Laboratory data

Q: What volume of the conventional unit cell has been measured for Ta2C (CdI2 type (C6), P-3m1, 3 atoms per cell)?
A: 41 Å³.

Q: What volume of the conventional unit cell has been measured for NaRuO2 (R-3m, hexagonal axes, 12 atoms per cell, diffraction)?
A: 130 Å³.

Task: give the experimental result for LiCaAl3N4 (I41/a, 144 atoms per cell, 293 K, diffraction).
Answer: volume of the conventional unit cell 1600 Å³

Q: What volume of the conventional unit cell has been measured for PdIn (B2, Pm-3m, Z = 1)?
A: 34 Å³.

Task: give the experimental result for FeAs2 (Pnnm, Z = 2, powder XRD).
Answer: volume of the conventional unit cell 91 Å³

Task: give the experimental result for ThS (Fm-3m, 8 atoms per cell, X-ray diffraction).
Answer: volume of the conventional unit cell 184 Å³

Q: What volume of the conventional unit cell has been measured for BeH8N2F4 (Pna21, 120 atoms per cell, diffraction)?
A: 936 Å³.

Task: give the experimental result for PbSe (rock-salt, Fm-3m, 8 atoms per cell).
Answer: volume of the conventional unit cell 233 Å³

Task: give the experimental result for Cu4P2O9 (P-1, 30 atoms per cell, diffraction).
Answer: volume of the conventional unit cell 338 Å³

Task: give the experimental result for CdH8C4N8Cl2 (P21/c, Z = 2, 298 K, diffraction).
Answer: volume of the conventional unit cell 545 Å³

Q: What volume of the conventional unit cell has been measured for Ba2Co(BO2)6 (R-3, hexagonal axes, 63 atoms per cell, diffraction structure determination)?
A: 725 Å³.

Task: give the experimental result for InMoHSeO7 (C2/c, 88 atoms per cell, 293 K, diffraction).
Answer: volume of the conventional unit cell 1150 Å³

Task: give the experimental result for Rb2Mn2(SO4)3 (langbeinite, P213, Z = 4).
Answer: volume of the conventional unit cell 1070 Å³

Q: What volume of the conventional unit cell has been measured for UO3 (Pm-3m, 4 atoms per cell, diffraction)?
A: 71 Å³.

Task: give the experimental result for SnNLa3 (cubic antiperovskite, Pm-3m, 5 atoms per cell).
Answer: volume of the conventional unit cell 132 Å³

Q: What volume of the conventional unit cell has been measured for U (γ (bcc), Im-3m, 2 atoms per cell, 1048 to 1405 K)?
A: 44 Å³.

Task: give the experimental result for Ti4Ni2O (E9_3, Fd-3m, 112 atoms per cell).
Answer: volume of the conventional unit cell 1440 Å³

Task: give the experimental result for Sc3BPb (Pm-3m, 5 atoms per cell, diffraction).
Answer: volume of the conventional unit cell 99 Å³

Q: What volume of the conventional unit cell has been measured for KBa4AuC4O4 (I4/mmm, Z = 2, diffraction)?
A: 537 Å³.

Q: What volume of the conventional unit cell has been measured for CsB3H3 (Fm-3m, Z = 8, diffraction)?
A: 875 Å³.

Q: What volume of the conventional unit cell has been measured for Al2FeO4 (cubic, Fd-3m, 56 atoms per cell, XRD database card)?
A: 542 Å³.

Task: give the experimental result for K2NaAlF6 (cubic elpasolite, Fm-3m, Z = 4).
Answer: volume of the conventional unit cell 536 Å³

Q: What volume of the conventional unit cell has been measured for Pd (Fm-3m, 4 atoms per cell, diffraction)?
A: 62 Å³.

Task: give the experimental result for NaFeCl4 (P212121, 24 atoms per cell, diffraction).
Answer: volume of the conventional unit cell 635 Å³